Ba2CdTe2F2 (P-4m2) / r2SCAN+rVV10 / formation energy: -2.6 eV per atom
Mg8RuAg2 (C2/m) / DFT (r2SCAN) / formation energy: -0.1 eV per atom
trigonal AgPr18Cs17S36 (P3m1) / HSEsol / formation energy: -2.0 eV per atom
AgCuPdO4 (Imma) / DFT (r2SCAN) / formation energy: -0.5 eV per atom
tetragonal SnFe2U2 (P4/mbm) / DFT-PBEsol / formation energy: -0.2 eV per atom
D024 Pd3Zr / DFT-PBE / formation energy: -0.8 eV per atom [expt.: formation enthalpy = -338 kJ/mol]
orthorhombic LuCa3NP2 (Immm) / DFT (r2SCAN) / formation energy: -1.4 eV per atom
hexagonal CrNb2B6 (P6/mmm) / DFT-PBEsol / formation energy: -0.6 eV per atom